Na6InF12 (space group R-3) was studied in r²SCAN shifted to the HSE06 gap, where its RI at 589 nm (polarization ⊥ c) equals 1.48 and its real part of the refractive index for E ∥ c at 589 nm equals 1.45. A neutral vacancy on the S sublattice in sulphotsumoite (Bi$_{3}$Te$_{2}$S) (S-rich) was studied in r²SCAN+rVV10, where its E$_{form}$ equals 1.76 eV. Ba3Zn2In3 (space group Cmcm) was studied in r2SCAN, where its reflectance at 450 nm equals 52 %, its reflectance at 550 nm equals 45 %, its reflectance at 633 nm equals 48 % and its reflectance at 650 nm equals 50 %. Within r²SCAN+rVV10, tetragonal In$_{3}$Hg$_{2}$Ag$_{3}$Te$_{8}$ (space group P$\bar{4}$) is found to have a 5p orbital population per In atom (occupied states) of 1.7, a 5s orbital population per Te atom (occupied states) of 1.8, a DOS-weighted average of E − E$_{VBM}$ over occupied Te 5s states of -11.32 eV, a 5p orbital population per Te atom (occupied states) of 4.6 and a DOS-weighted average of E − E$_{VBM}$ over occupied Te 5p states of -2.62 eV. Within PET-OMAD-S (machine-learned potential), tetragonal Mg$_{3}$BN$_{3}$ (space group P4/mmm) is found to have a formation enthalpy of -0.91 eV per atom. K8Sb2Po (space group Immm) was studied in r²SCAN+rVV10, where its d$_{NN}$(K–K) equals 3.53 Å, its NN K–Sb separation equals 3.55 Å and its NN K–Po separation equals 3.57 Å. Within HSE06, an As–As defect pair (As$_{\mathrm{Si}}$–As$_{\mathrm{Si}}$) in α-quartz SiO$_{2}$ (remark: the host may rearrange around As_Si–As_Si(0)) is found to have a total magnetization for charge state q = 0 of 0 μB. Within r2SCAN, monoclinic Zn$_{2}$Cd$_{3}$MgTe$_{4}$S$_{2}$ (space group Cm) is found to have a mean atomic volume of 29.1 A^3/atom. A Ho dopant on a Zr site in tetragonal ZrGeO$_{4}$ (space group I4$_{1}$/a) (in the growth environment that most promotes this defect) was studied in r²SCAN with HSE06 band edges (remark: further charges may be stable), where its defect formation energy E^f for a mid-gap Fermi level equals 0.09 eV. monoclinic InBi$_{2}$TeSe$_{3}$Cl (space group Cm) was studied in rev-vdW-DF2 (remark: doubtful: it includes the strain energy of another functional's geometry), where its formation enthalpy equals -0.50 eV per atom. Within r²SCAN+rVV10 with HSE06 band edges, cubic Si(111) with an orthorhombic P(010) overlayer is found to have a valence band offset (film relative to the substrate) of 0.708 eV and a conduction band offset (film relative to the substrate) of -0.0151 eV. Within r²SCAN+U+rVV10, triclinic MoCsH$_{2}$Br$_{8}$ (space group P$\bar{1}$) is found to have a width of the fully spin-polarized energy window below the VBM of 0.10 eV and an energy of the other spin channel's band edge above the conduction band minimum of 1.40 eV. trigonal Li$_{2}$BaMgP$_{2}$O$_{8}$ (space group P$\bar{3}$) was studied in r2SCAN, where its √⟨u²⟩ per Cartesian component for Li at 298 K equals 0.119 Å, its √⟨u²⟩ per Cartesian component for Ba at 298 K equals 0.077 Å, its √⟨u²⟩ per Cartesian component for Mg at 298 K equals 0.076 Å, its √⟨u²⟩ per Cartesian component for P at 298 K equals 0.063 Å and its √⟨u²⟩ per Cartesian component for O at 298 K equals 0.083 Å. monoclinic Bi$_{2}$Ti$_{3}$Zr$_{2}$ (space group C2/m) was studied in r2SCAN (remark: metallic, and in good metals electrons carry most of the heat), where its B/G ratio equals 1.90, its speed of longitudinal sound waves equals 4.43 km s⁻¹, its v$_{t}$ equals 2.47 km s⁻¹, its average elastic wave velocity v$_{m}$ equals 2.75 km s⁻¹, its Debye characteristic temperature equals 293 K and its theoretical minimum κ$_{L}$ equals 0.67 W/(m K). Within r²SCAN+rVV10, KTcP (space group P4/nmm) is found to have a NN Tc–P separation of 2.38 Å and a NN K–P separation of 3.26 Å. Within r²SCAN+rVV10, La3CuSnSe7 (space group P63) (at 300 K) is found to have a 50% quantile of the κ$_{L}$-weighted phonon frequency distribution for a 100 nm grain size of 33 cm⁻¹ and a 90% quantile of the κ$_{L}$-weighted phonon frequency distribution for a 100 nm grain size of 93 cm⁻¹. Within r2SCAN, monoclinic CuPd$_{6}$Sb$_{2}$ (space group C2/m) is found to have a 400–700 nm absorption cross section per volume of a sphere in water in the small-particle limit of 23 μm²/μm³ and a 700–1350 nm absorption cross section per volume of a sphere in water in the small-particle limit of 5.5 μm²/μm³. orthorhombic Ag$_{2}$AcBSe$_{4}$ (space group I222) was studied in r2SCAN, where its ⟨V$_{Bader}$⟩(Ag) equals 20.9 Å^3, its ⟨V$_{Bader}$⟩(Ac) equals 25.5 Å^3, its ⟨V$_{Bader}$⟩(B) equals 6.7 Å^3 and its ⟨V$_{Bader}$⟩(Se) equals 27.6 Å^3. Pnma Sb2Se3(100) on F-43m AlAs(110) was studied in r²SCAN+rVV10, where its ideal work of separation equals 0.429 J/m^2, its closest atomic contact across the interface equals 2.54 Å and its interfacial dipole energy equals -0.720 eV. Within r2SCAN, monoclinic Ta$_{12}$O$_{29}$ (space group C2/m) is found to have a phonon free energy F$_{ph}$(50 K) of 68 meV atom⁻¹, a phonon free energy F$_{ph}$(100 K) of 66 meV atom⁻¹, a phonon free energy F$_{ph}$(200 K) of 57 meV atom⁻¹, a phonon free energy F$_{ph}$(298 K) of 40 meV atom⁻¹, a phonon free energy F$_{ph}$(600 K) of -48 meV atom⁻¹ and a phonon free energy F$_{ph}$(1000 K) of -219 meV atom⁻¹. Within r²SCAN+U, monoclinic FeMgAc$_{2}$O$_{6}$ (space group C2/m) is found to have a m$_{e}$* (DOS) of 1.0 mₑ, an effective conduction band density of states (300 K) of 2.7e+19 per cm³, an energy of the opposite-spin conduction band minimum above the CBM of 1.38 eV, a m$_{h}$ of 2.3 mₑ, a hole density-of-states effective mass of 1.6 mₑ and a valence-band effective DOS at room temperature of 5.2e+19 per cm³. When C4H22Cl3O10Pr (P-1) is measured, the volume is 9.70 Å³/atom (293 K, diffraction). triclinic C$_{4}$H$_{22}$Cl$_{3}$O$_{10}$Pr (space group P$\bar{1}$) was studied in r²SCAN+rVV10, where its mean atomic volume equals 9.3 A^3/atom. Experiment gives TeSbI (C2/m) a formation enthalpy of -55.9 kJ/mol (at 298 K, by electromotive force measurements). TeSbI (space group P3m1) was studied in vdW-DF3-opt1, where its formation enthalpy equals -0.40 eV per atom. orthorhombic IrCr$_{2}$B$_{2}$ (space group Immm) was studied in r2SCAN, where its formation enthalpy equals -0.27 eV per atom. Within PBEsol+DMFT, LaSiNbO6 (space group P-31c) is found to have a maximum PM-phase persistent d-shell moment of 0.000 μB and a maximum short-time (τ = 0) d-shell moment of 1.343 μB. Within r2SCAN, triclinic Pd$_{3}$Ba$_{4}$O$_{9}$ (space group P1) is found to have a m$_{e}$* at 16° from a of 4.1 mₑ, a conduction-band effective mass at 18° from the c axis of 7.7 mₑ and an electron effective mass at 15° from the normal to the ac plane of 17 mₑ. tetragonal W$_{2}$Fe$_{3}$Sr$_{5}$O$_{15}$ (space group I4/m) was studied in r²SCAN+U, where its D$_{calc}$ equals 6.50 g/cc. Within HSEsol, tetragonal ZnHg$_{3}$Te$_{4}$ (space group I$\bar{4}$2m) is found to have a calculated smallest direct band-gap energy E$_{g}$,dir of 0.43 eV, a calculated band gap including spin-orbit coupling of 0.13 eV, a D$_{calc}$ of 7.56 g/cc and an energy above the convex hull of competing phases of 4 meV atom⁻¹. Within r²SCAN+rVV10, monolayer MoSSe (Se side down) in contact with Sb(01$\bar{1}$2) is found to have an unrelaxed work of separation W$_{sep}$ of 0.354 J/m^2, an interfacial separation d$_{int}$ of 3.59 Å, a work function Φ of the contact of 4.30 eV and a change in E$_{vac}$ after adding the 2D layer of 0.787 eV. C10H16ClNO4 (space group P21/m) was studied in r²SCAN+rVV10, where its conduction-band effective mass equals 2.80 mₑ. A Eu dopant on a Ca site in double perovskite CaBa$_{2}$TeO$_{6}$ was studied in r²SCAN with HSE06 band edges (remark: further charges may be stable), where its (+1/0) charge transition level above the VBM equals 3.34 eV, its (+1/0) charge transition level below the CBM equals 1.88 eV, its (0/−2) charge transition level above the VBM equals 4.71 eV and its (0/−2) charge transition level below the CBM equals 0.51 eV. Within r²SCAN+rVV10, K2BiPuS4 (space group P2/m) is found to have a distance to the convex hull of 0.0 meV atom⁻¹, a cohesive energy of 4.02 eV per atom, a D$_{calc}$ of 5.10 g/cc and an energy of formation including the spin-orbit interaction of -1.412 eV per atom.